formula & space group & method & result & expt. \\
\hline
Mg$_3$Ag$_{12}$Al & #123 & r2SCAN meta-GGA & energy above hull (E$_{hull}$) 15 meV atom⁻¹; cohesive energy (E$_{coh}$) 2.80 eV atom⁻¹; DOS at the Fermi level 0.27 per eV per atom; bare Sommerfeld coefficient 10.2 mJ/(mol K²); density ρ 8.38 g/cm3 & - \\
Sc$_5$Sb$_3$ & #193 & r2SCAN meta-GGA & energy above hull (E$_{hull}$) 10 meV atom⁻¹; cohesive energy (E$_{coh}$) 4.43 eV atom⁻¹; DOS at the Fermi level 0.61 per eV per atom; bare Sommerfeld coefficient 11.44 mJ/(mol K²); density ρ 5.35 g/cm3; formation energy per atom including spin-orbit coupling -0.962 eV atom⁻¹ & Sc5Sb3 (Pnma): formation enthalpy = -763.2 kJ/mol, or -0.9888 eV/atom (powder, 298 K, high-temperature direct synthesis calorimetry) \\
Y$_3$NiZn$_2$Al$_3$ & #189 & r2SCAN meta-GGA & energy above hull (E$_{hull}$) 0.0 meV atom⁻¹; cohesive energy (E$_{coh}$) 3.99 eV atom⁻¹; DOS at the Fermi level 0.54 per eV per atom; bare Sommerfeld coefficient 11.43 mJ/(mol K²); density ρ 5.08 g/cm3 & - \\
HfMnRuIr & #216 & r2SCAN meta-GGA & energy above hull (E$_{hull}$) 29 meV atom⁻¹; cohesive energy (E$_{coh}$) 6.39 eV atom⁻¹; DOS at the Fermi level 0.87 per eV per atom; bare Sommerfeld coefficient 8.16 mJ/(mol K²); density ρ 14.05 g/cm3; formation energy per atom including spin-orbit coupling -0.640 eV atom⁻¹ & - \\
ordered Ta$_{0.5}$Nb$_{0.5}$P & #44 & r2SCAN meta-GGA & energy above hull (E$_{hull}$) 0.0 meV atom⁻¹; cohesive energy (E$_{coh}$) 6.36 eV atom⁻¹; DOS at the Fermi level 0.04 per eV per atom; bare Sommerfeld coefficient 0.22 mJ/(mol K²); density ρ 8.80 g/cm3; formation energy per atom including spin-orbit coupling -1.068 eV atom⁻¹ & - \\
TiRuRhSn & #216 & r2SCAN meta-GGA & energy above hull (E$_{hull}$) 76 meV atom⁻¹; cohesive energy (E$_{coh}$) 5.56 eV atom⁻¹; DOS at the Fermi level 0.47 per eV per atom; bare Sommerfeld coefficient 4.44 mJ/(mol K²); density ρ 9.90 g/cm3; formation energy per atom including spin-orbit coupling -0.636 eV atom⁻¹ & - \\
PtAu3 & C2/m & r2SCAN meta-GGA & energy above hull (E$_{hull}$) 22 meV atom⁻¹; cohesive energy (E$_{coh}$) 3.96 eV atom⁻¹; DOS at the Fermi level 0.37 per eV per atom; bare Sommerfeld coefficient 3.48 mJ/(mol K²); density ρ 19.31 g/cm3; formation energy per atom including spin-orbit coupling 0.020 eV atom⁻¹ & - \\
Pd$_4$Cu$_4$Au & #139 & r2SCAN meta-GGA & energy above hull (E$_{hull}$) 51 meV atom⁻¹; cohesive energy (E$_{coh}$) 4.02 eV atom⁻¹; DOS at the Fermi level 0.50 per eV per atom; bare Sommerfeld coefficient 10.53 mJ/(mol K²); density ρ 11.73 g/cm3; formation energy per atom including spin-orbit coupling -0.086 eV atom⁻¹ & - \\